DFT results

Task: estimate the DFT (r2SCAN) result for MgZnO$_2$ (space group R3m) (external pressure of 10 GPa).
Answer: mean lattice thermal conductivity at 300 K 48.42 W/(m K), lattice thermal conductivity across the c axis at 300 K 54.31 W/(m K) and lattice thermal conductivity along the c axis at 300 K 36.65 W/(m K)

Task: estimate the PET-OMat-S (machine-learned potential) result for Sn$_3$Ge$_2$SiN$_8$ (space group R3m) (external pressure of 1.5 GPa).
Answer: mean lattice thermal conductivity at 300 K 14.66 W/(m K), lattice thermal conductivity across the c axis at 300 K 11.62 W/(m K), lattice thermal conductivity along the c axis at 300 K 20.74 W/(m K) and mean lattice thermal conductivity at 300 K with a single isotope of each element 15.41 W/(m K)

Experiment gives GaSb (F-43m) a thermal conductivity of 40 W/(m K) (300 K).
Q: What does PET-MAD-S 1.6 (machine-learned potential) give for GaSb (gallium antimonide) (space group Pa$\bar{3}$) (remark: metallic, and in good metals electrons carry most of the heat; the lattice part leaves out scattering by electrons, so may be too high)?
A: The mean lattice thermal conductivity at 300 K is 11.62 W/(m K) and the mean lattice thermal conductivity at 300 K with a single isotope of each element is 11.72 W/(m K).

Task: estimate the PET-MAD-S 1.6 (machine-learned potential) result for Mg$_3$HgSe$_4$ (space group P$\bar{4}$3m) (ε$_{biax}$ = +0.8% in the (111) plane).
Answer: mean lattice thermal conductivity at 300 K 3.474 W/(m K), lattice thermal conductivity across the c axis at 300 K 3.446 W/(m K), lattice thermal conductivity along the c axis at 300 K 3.528 W/(m K) and mean lattice thermal conductivity at 300 K with a single isotope of each element 3.574 W/(m K)

Q: What does DFT (r2SCAN) give for AuGaS$_2$ (space group R$\bar{3}$m) (remark: doubtful)?
A: The mean lattice thermal conductivity at 300 K is 8.392 W/(m K), the lattice thermal conductivity along the c axis at 300 K is 13.93 W/(m K) and the mean lattice thermal conductivity at 300 K with a single isotope of each element is 8.431 W/(m K).

Q: What does PET-OMAD-S (machine-learned potential) give for Sc$_3$Ga$_2$N$_5$ (space group R$\bar{3}$m)?
A: The mean lattice thermal conductivity at 300 K is 8.937 W/(m K), the lattice thermal conductivity across the c axis at 300 K is 10.21 W/(m K), the lattice thermal conductivity along the c axis at 300 K is 6.392 W/(m K) and the mean lattice thermal conductivity at 300 K with a single isotope of each element is 8.983 W/(m K).

Task: estimate the DFT (r2SCAN) result for Mg$_3$ZnO$_4$ (space group Pmm2) (external pressure of 4 GPa).
Answer: mean lattice thermal conductivity at 300 K 33.30 W/(m K) and mean lattice thermal conductivity at 300 K with a single isotope of each element 34.66 W/(m K)

Task: estimate the PET-OMat-S (machine-learned potential) result for Al$_4$N$_3$P (space group P$\bar{4}$3m) (external pressure of 4 GPa).
Answer: mean lattice thermal conductivity at 300 K 60.46 W/(m K) and mean lattice thermal conductivity at 300 K with a single isotope of each element 60.47 W/(m K)

Q: What does DFT (r2SCAN) give for SnGeO$_4$ (space group I$\bar{4}$m2) (remark: doubtful)?
A: The mean lattice thermal conductivity at 300 K is 12.50 W/(m K), the lattice thermal conductivity across the c axis at 300 K is 13.22 W/(m K), the lattice thermal conductivity along the c axis at 300 K is 11.06 W/(m K) and the mean lattice thermal conductivity at 300 K with a single isotope of each element is 12.67 W/(m K).

Q: What does DFT-PBEsol give for MgZnC$_2$N$_4$ (space group R$\bar{3}$m) (2/2 SL)?
A: The mean lattice thermal conductivity at 300 K is 5.277 W/(m K), the lattice thermal conductivity across the c axis at 300 K is 5.744 W/(m K), the lattice thermal conductivity along the c axis at 300 K is 4.342 W/(m K) and the mean lattice thermal conductivity at 300 K with a single isotope of each element is 5.312 W/(m K).

As measured, Se (P3121) has a thermal conductivity of 2.04 W/(m K) (hexagonal, 298 K), a thermal conductivity of 1.31 W/(m K) (gray (trigonal), in the basal plane, 298 K) and a thermal conductivity of 4.52 W/(m K) (along c, 300 K, compiled reference value).
Task: estimate the PET-MAD-S 1.6+D3(BJ) (machine-learned potential) result for gray selenium.
Answer: mean lattice thermal conductivity at 300 K 1.498 W/(m K), lattice thermal conductivity across the c axis at 300 K 0.555 W/(m K), lattice thermal conductivity along the c axis at 300 K 3.385 W/(m K) and mean lattice thermal conductivity at 300 K with a single isotope of each element 1.518 W/(m K)

Q: What does DFT (r2SCAN) give for Li$_3$TaO$_4$ (lithium orthotantalate) (space group C2/m) (ε$_{biax}$ = -3% in the (001) plane)?
A: The mean lattice thermal conductivity at 300 K is 10.34 W/(m K) and the mean lattice thermal conductivity at 300 K with a single isotope of each element is 10.39 W/(m K).

Task: estimate the PET-OMat-S (machine-learned potential) result for InTaO4 (space group Cmmm) (+2% uniaxial strain along [100]).
Answer: mean lattice thermal conductivity at 300 K 10.88 W/(m K) and mean lattice thermal conductivity at 300 K with a single isotope of each element 10.89 W/(m K)